First-principles data

r2SCAN meta-GGA gives tetragonal Ag<sub>9</sub>Zn<sub>2</sub>Sn (P4/mmm, #123) an E above hull of 30 meV per atom, an atomization energy per atom of 2.66 eV per atom, a density of states at the Fermi level of 0.24 per eV per atom, an unenhanced Sommerfeld coefficient γ of 6.7 mJ/(mol K²), a ρ<sub>calc</sub> of 9.78 g/cm3 and a SOC-corrected formation energy of 0.012 eV per atom.

When K2Mn3(AsO4)3 (C2/c) is measured, the density is 4.28 g/cm³ (directly measured density). r2SCAN+U gives monoclinic K<sub>2</sub>Mn<sub>3</sub>(AsO<sub>4</sub>)<sub>3</sub> (C2/c, #15) an E above hull of 0.0 meV per atom, a density of states at the Fermi level of 0.05 per eV per atom, an unenhanced Sommerfeld coefficient γ of 2.4 mJ/(mol K²) and a ρ<sub>calc</sub> of 4.22 g/cm3.

r2SCAN meta-GGA gives monoclinic Pd<sub>6</sub>PtAu<sub>2</sub> (C2/m, #12) an E above hull of 16 meV per atom, an atomization energy per atom of 4.17 eV per atom, a density of states at the Fermi level of 1.11 per eV per atom, an unenhanced Sommerfeld coefficient γ of 23.49 mJ/(mol K²), a ρ<sub>calc</sub> of 14.58 g/cm3 and a SOC-corrected formation energy of -0.055 eV per atom.

PBEsol+DMFT predicts that trigonal NbSn<sub>2</sub>S<sub>6</sub> (P-31m, #162) has a Sommerfeld coefficient γ of 6.264 mJ/(mol K²).

r2SCAN meta-GGA predicts that Rh2MnGa (P4/mmm) has an E above hull of 24 meV per atom, an atomization energy per atom of 4.89 eV per atom, a density of states at the Fermi level of 0.38 per eV per atom, an unenhanced Sommerfeld coefficient γ of 3.60 mJ/(mol K²) and a ρ<sub>calc</sub> of 10.01 g/cm3.

r2SCAN meta-GGA gives cubic HfZr<sub>6</sub>Zn (Pm-3, #200) an E above hull of 117 meV per atom, an atomization energy per atom of 5.22 eV per atom, a density of states at the Fermi level of 1.37 per eV per atom, an unenhanced Sommerfeld coefficient γ of 25.92 mJ/(mol K²), a ρ<sub>calc</sub> of 7.51 g/cm3 and a SOC-corrected formation energy of 0.022 eV per atom.

r2SCAN+U+rVV10 predicts that monoclinic Na<sub>3</sub>Fe<sub>2</sub>Cl<sub>8</sub> (C2/m, #12) has an E above hull of 54 meV per atom, a density of states at the Fermi level of 0.59 per eV per atom, an unenhanced Sommerfeld coefficient γ of 18.1 mJ/(mol K²) and a ρ<sub>calc</sub> of 2.41 g/cm3.

r2SCAN meta-GGA gives La9Ru4In5 (I4/mmm) an E above hull of 0.0 meV per atom, an atomization energy per atom of 4.56 eV per atom, a density of states at the Fermi level of 0.69 per eV per atom, an unenhanced Sommerfeld coefficient γ of 29.3 mJ/(mol K²) and a ρ<sub>calc</sub> of 7.47 g/cm3.

PBEsol+DMFT predicts that tetragonal Fe<sub>3</sub>GaAl<sub>2</sub> (P4/mmm, #123) (biaxially strained by -3.6% in the (001) plane) has a Sommerfeld coefficient γ of 35.766 mJ/(mol K²).

r2SCAN meta-GGA gives Ti2FeCo3 (R-3m) an E above hull of 109 meV per atom, an atomization energy per atom of 4.94 eV per atom, a density of states at the Fermi level of 0.94 per eV per atom, an unenhanced Sommerfeld coefficient γ of 13.32 mJ/(mol K²) and a ρ<sub>calc</sub> of 7.15 g/cm3.

PBEsol+DMFT gives tetragonal CoRu<sub>2</sub>Cu (P4/mmm, #123) a Sommerfeld coefficient γ of 21.072 mJ/(mol K²).

r2SCAN meta-GGA predicts that cubic Ta<sub>6</sub>RhIr (Pm-3, #200) has an E above hull of 1 meV per atom, an atomization energy per atom of 7.99 eV per atom, a density of states at the Fermi level of 0.33 per eV per atom, an unenhanced Sommerfeld coefficient γ of 6.32 mJ/(mol K²), a ρ<sub>calc</sub> of 16.89 g/cm3 and a SOC-corrected formation energy of -0.465 eV per atom.

In the lab, Cu2ZnSnS4 (I-4) shows a heat capacity of 190 J/(mol K) (polycrystal, 295 K, relaxation calorimetry). r2SCAN meta-GGA gives primitive-mixed CuAu Cu<sub>2</sub>ZnSnS<sub>4</sub> a C<sub>v</sub>(50 K) of 56.0 J/(mol K), a C<sub>v</sub>(100 K) of 110.4 J/(mol K), a C<sub>v</sub>(200 K) of 164.8 J/(mol K), a C<sub>v</sub>(298 K) of 181.6 J/(mol K), a C<sub>v</sub>(600 K) of 195.2 J/(mol K) and a C<sub>v</sub>(1000 K) of 197.6 J/(mol K).

r2SCAN meta-GGA gives monoclinic La<sub>4</sub>B<sub>3</sub>C<sub>4</sub> (P2/m, #10) an E above hull of 17 meV per atom, an atomization energy per atom of 6.33 eV per atom, a density of states at the Fermi level of 0.18 per eV per atom, an unenhanced Sommerfeld coefficient γ of 4.6 mJ/(mol K²) and a ρ<sub>calc</sub> of 5.62 g/cm3.

r2SCAN+rVV10 gives amorphous Si<sub>0.62</sub>C<sub>0.38</sub> (2.555 g/cm3) (remark: a learned potential made the glass) a S<sub>vib</sub> at T = 300 K of 1.60 k_B per atom and a zero point energy E<sub>ZP</sub> of 86.5 meV per atom.

r2SCAN meta-GGA gives cubic Ba<sub>2</sub>Ir<sub>3</sub>O<sub>9</sub> (I23, #197) a vibrational entropy S<sub>vib</sub> at T = 50 K of 29 J/(mol K), a vibrational entropy S<sub>vib</sub> at T = 100 K of 88 J/(mol K), a vibrational entropy S<sub>vib</sub> at T = 200 K of 203 J/(mol K), a vibrational entropy S<sub>vib</sub> at T = 298 K of 300 J/(mol K), a vibrational entropy S<sub>vib</sub> at T = 600 K of 511 J/(mol K) and a vibrational entropy S<sub>vib</sub> at T = 1000 K of 682 J/(mol K).

r2SCAN meta-GGA gives orthorhombic V<sub>2</sub>Ni<sub>3</sub>Pt (Pmm2, #25) an E above hull of 47 meV per atom, an atomization energy per atom of 5.16 eV per atom, a density of states at the Fermi level of 0.74 per eV per atom, an unenhanced Sommerfeld coefficient γ of 10.50 mJ/(mol K²), a ρ<sub>calc</sub> of 10.88 g/cm3 and a SOC-corrected formation energy of -0.327 eV per atom.

PBEsol+DMFT predicts that the (110) surface of MnFeAl (I4mm) (9.4 Å film) has a Sommerfeld coefficient γ of 30.30 mJ/(mol K²).

r2SCAN meta-GGA predicts that cubic Fe<sub>4</sub>BiAs<sub>12</sub> (Im-3, #204) has an E above hull of 77 meV per atom, an atomization energy per atom of 3.28 eV per atom, a density of states at the Fermi level of 0.27 per eV per atom, an unenhanced Sommerfeld coefficient γ of 10.7 mJ/(mol K²), a ρ<sub>calc</sub> of 7.44 g/cm3 and a SOC-corrected formation energy of -0.025 eV per atom.

r2SCAN meta-GGA gives orthorhombic Sc<sub>2</sub>Pd<sub>6</sub>Pt (Fmmm, #69) an E above hull of 78 meV per atom, an atomization energy per atom of 5.00 eV per atom, a density of states at the Fermi level of 0.43 per eV per atom, an unenhanced Sommerfeld coefficient γ of 9.09 mJ/(mol K²), a ρ<sub>calc</sub> of 10.77 g/cm3 and a SOC-corrected formation energy of -0.733 eV per atom.

r2SCAN meta-GGA predicts that hexagonal BaCu<sub>2</sub>Ga (P6<sub>3</sub>/mmc, #194) has an E above hull of 4 meV per atom, an atomization energy per atom of 3.42 eV per atom, a density of states at the Fermi level of 0.48 per eV per atom, an unenhanced Sommerfeld coefficient γ of 4.56 mJ/(mol K²) and a ρ<sub>calc</sub> of 6.18 g/cm3.

When Co2ZrSn (Fm-3m) is measured, the density is 8.99 g/cm³ (AlCu2Mn type, X-ray density). r2SCAN meta-GGA predicts that Heusler Co<sub>2</sub>ZrSn has an E above hull of 0.0 meV per atom, an atomization energy per atom of 5.00 eV per atom, a density of states at the Fermi level of 0.19 per eV per atom, an unenhanced Sommerfeld coefficient γ of 1.76 mJ/(mol K²), a ρ<sub>calc</sub> of 8.87 g/cm3 and a SOC-corrected formation energy of -0.395 eV per atom.

PBEsol+DMFT predicts that orthorhombic VNiGe(010) surface (Pnma, #62) (3.6 Å slab) has a Sommerfeld coefficient γ of 9.639 mJ/(mol K²).

r2SCAN meta-GGA predicts that tetragonal SrMg<sub>2</sub>V<sub>2</sub>O<sub>8</sub> (I4<sub>1</sub>cd, #110) has a vibrational entropy S<sub>vib</sub> at T = 50 K of 14 J/(mol K), a vibrational entropy S<sub>vib</sub> at T = 100 K of 57 J/(mol K), a vibrational entropy S<sub>vib</sub> at T = 200 K of 156 J/(mol K), a vibrational entropy S<sub>vib</sub> at T = 298 K of 240 J/(mol K), a vibrational entropy S<sub>vib</sub> at T = 600 K of 429 J/(mol K) and a vibrational entropy S<sub>vib</sub> at T = 1000 K of 584 J/(mol K).

r2SCAN, harmonic, at constant volume gives orthorhombic Ni<sub>3</sub>Ge<sub>2</sub> (Pnma, #62) a C<sub>V</sub>(298 K) from r2SCAN harmonic phonons of 116.0 J/(mol K).

r2SCAN meta-GGA gives monoclinic TiRhSi (P2<sub>1</sub>/m, #11) an E above hull of 15 meV per atom, an atomization energy per atom of 5.94 eV per atom, a density of states at the Fermi level of 0.59 per eV per atom, an unenhanced Sommerfeld coefficient γ of 4.17 mJ/(mol K²) and a ρ<sub>calc</sub> of 6.92 g/cm3.

r2SCAN+U, quasi-harmonic to first order, at constant pressure, with the electrons' part, if any gives cubic Ni<sub>2</sub>TiO<sub>4</sub> (Fd-3m, #227) an isobaric heat capacity Cp at 300 K from r2SCAN with a Hubbard U correction of 134.4 J/(mol K).

r2SCAN, harmonic, at constant volume gives orthorhombic PdPtBe<sub>4</sub> (F222, #22) (element: Be) a C<sub>V</sub>(298 K) from r2SCAN harmonic phonons of 118.2 J/(mol K).

r2SCAN meta-GGA predicts that orthorhombic TiV<sub>2</sub>Ru (Immm, #71) has an E above hull of 17 meV per atom, an atomization energy per atom of 5.48 eV per atom, a density of states at the Fermi level of 0.56 per eV per atom, an unenhanced Sommerfeld coefficient γ of 5.24 mJ/(mol K²) and a ρ<sub>calc</sub> of 7.49 g/cm3.

r2SCAN meta-GGA predicts that amorphous Co<sub>73</sub>Fe<sub>6</sub>Nb<sub>16</sub>Si<sub>5</sub> (remark: a learned potential made the glass; some cells are partly ordered) has a S<sub>vib</sub> at T = 300 K of 3.64 k_B per atom and a zero point energy E<sub>ZP</sub> of 35.9 meV per atom.

r2SCAN meta-GGA gives Rb4Mg3H10 (Cmce) a C<sub>v</sub>(50 K) of 82 J/(mol K), a C<sub>v</sub>(100 K) of 133 J/(mol K), a C<sub>v</sub>(200 K) of 196 J/(mol K), a C<sub>v</sub>(298 K) of 252 J/(mol K), a C<sub>v</sub>(600 K) of 350 J/(mol K) and a C<sub>v</sub>(1000 K) of 393 J/(mol K).

PBEsol+DMFT gives rhombohedral Nb<sub>2</sub>WB<sub>6</sub> (R-3m, #166) a Sommerfeld coefficient γ of 9.009 mJ/(mol K²).